Reported measurements

Researchers measured W2B (I4/mcm, 12 atoms per cell, tabulated value quoted from Samsonov et al.) and found that its volume of the unit cell is 147 Å³. When Sr(NH2)2 (I41/amd, 28 atoms per cell) is measured, the volume of the unit cell is 324 Å³.